Computed values

RuNi₃La₂P₄ (space group P4̄m2) by r²SCAN => Ru quadrupolar coupling magnitude 88.4 MHz, max. NQR freq. (Ru) 26.5 MHz
In₂Cu₂O₅ (space group Pna2₁), neutral Cu vacancy, 4a site (0.01, 0.16, 0), Cu-rich conditions by r²SCAN => formation energy 2.40 eV
CsSc(SeO3)2 (space group Pnma) by r²SCAN => frequency of the most intense IR-active phonon 698 cm-1, highest infrared intensity among the vibrational modes 1549 km/mol, total IR intensity 7328 km/mol, frequency of the highest polar LO mode 893 cm-1
SeS (space group P1) by r2SCAN+rVV10 and r2SCAN (remark: signs depend on the cell's orientation) => e31 coefficient -0.01 C/m2, e32 coefficient 0.00 C/m2, e33 coefficient 0.00 C/m2, e34 coefficient -0.05 C/m2, e35 coefficient -0.10 C/m2, e36 coefficient -0.01 C/m2
TeSe (space group P1) by r2SCAN+rVV10 => heat of formation -0.01 eV atom⁻¹
beta-molybdenum disilicide by HSE => heat of formation -0.52 eV atom⁻¹; vs observed: MoSi2 (I4/mmm): formation enthalpy -132 kJ/mol (298 K, Knudsen effusion)
Co₁₀ZrSc (space group Pmmm) by r²SCAN => bulk resistivity times mean free path along the axis where the product is largest 13.8 ×10⁻¹⁶ Ω m², spin polarization P of the electric current 55 %
SnCo₄U (space group F4̄3m) by optB88-vdW => heat of formation -0.14 eV atom⁻¹
arsenopyrite-type RuSbTe, Sb vacancy, at the defect's most favorable μ limit by r2SCAN with HSE06 band edges => formation energy (EF = Eg/2) 2.83 eV
Zn₄Ba₄Ge₁₉ (space group I4̄2m), (110) face by r²SCAN => E_surf 0.78 J/m^2
Sn₆Fe₄Ca (space group Fmm2) by r²SCAN => bulk resistivity times mean free path along the axis where the product is largest 80.0 ×10⁻¹⁶ Ω m²
KZn₂BO₃Br₂ (space group R32) by r²SCAN => minimum B–O interatomic distance 1.37 angstrom, minimum Zn–O interatomic distance 1.95 angstrom, minimum Zn–Br interatomic distance 2.40 angstrom, minimum K–Br interatomic distance 3.29 angstrom
Ca(001)/baddeleyite-structured ZrO₂(1̄11) by r2SCAN+rVV10 with HSE06 band edges => n-SBH 0.69 eV
Mo₂SrO₄ (space group P1̄) by r²SCAN => heat of formation -2.33 eV atom⁻¹
titanium dioxide(B), Ni on the Ti site, Wyckoff 4i, x = 0.1, y = 0, z = 0.21, growth conditions giving the defect its lowest formation energy by r2SCAN with HSE06 band edges => formation energy at the VBM for charge state 0 2.17 eV, formation energy at the VBM for charge state -1 4.01 eV, formation energy at the VBM for charge state -2 6.10 eV
PtSr₈Si₂O₁₄ (space group C2) by r²SCAN => frequency of the highest polar LO mode 978 cm-1
AmFrI₃ (space group Cmcm) by r2SCAN+rVV10 => net magnetization 0.35 T
MgBaAs₂ (space group Fmm2) by r2SCAN+SOC (remark: The undoped crystal's own electrons and holes change the coefficient by 10 μV/K or more up to 10²⁰ per cm³ at 300 K, up to 10²¹ at 600 K and up to 10²¹ at 900 K, and the second set's often at heavier doping and lower temperature too. Those values, of which some even have their sign reversed, hang on the gap, and on giving electrons and holes the same relaxation time. r2SCAN usually makes a gap too narrow. HSE06 gives these bands a gap of 0.12 eV) => ratio of a-axis electrical conductivity to relaxation time at 300 K without doping 2.2 ×10¹⁸ per Ω m s, ratio of a-axis electrical conductivity to relaxation time at 600 K without doping 4.0 ×10¹⁸ per Ω m s, ratio of a-axis electrical conductivity to relaxation time at 900 K without doping 5.9 ×10¹⁸ per Ω m s, intrinsic σ/τ along b at 300 K 0.10 ×10¹⁸ per Ω m s, intrinsic σ/τ along b at 600 K 0.11 ×10¹⁸ per Ω m s, intrinsic σ/τ along b at 900 K 0.14 ×10¹⁸ per Ω m s
Np₂RbSbS₈ (space group Cm) by r2SCAN+rVV10 => nearest-neighbour spacing d(S–S) 2.06 angstrom, minimum Sb–S interatomic distance 2.45 angstrom, minimum Np–S interatomic distance 2.71 angstrom, minimum Rb–S interatomic distance 3.22 angstrom
ordered Cd₀.₅Zn₀.₅GeP₂ (space group I4̄), Zn-on-Cd antisite, at the defect's most favorable μ limit by r2SCAN with HSE06 band edges => formation energy (EF = Eg/2) -0.03 eV
Mg(0001) on a CaF₂(111) substrate by r2SCAN+rVV10 => minimum distance across the interface d_min 2.05 angstrom, interface dipole 1.23 eV
FeMgGe₂O₆ (space group P2₁/c) by r2SCAN+U shifted to the HSE06 gap => principal refractive index at 589 nm (axis nearly normal to the ab plane) 1.85, b-axis refractive index at 589 nm 1.86, refractive index at 589 nm for light polarized at 6° to a 1.88
Bi₂Si₃O₉ (space group P6₃/m), Y on the Bi site, site fraction 1/4 by RS-DDH => computed widest DOS gap near the Fermi level EF 6.384 eV, computed gap between the highest occupied and lowest unoccupied levels 6.384 eV
Pd₂GeO₆ (space group C2/m), two-dimensional (2D) nanosheet, 3 ML by rVV10 => cleavage energy 0.48 J/m^2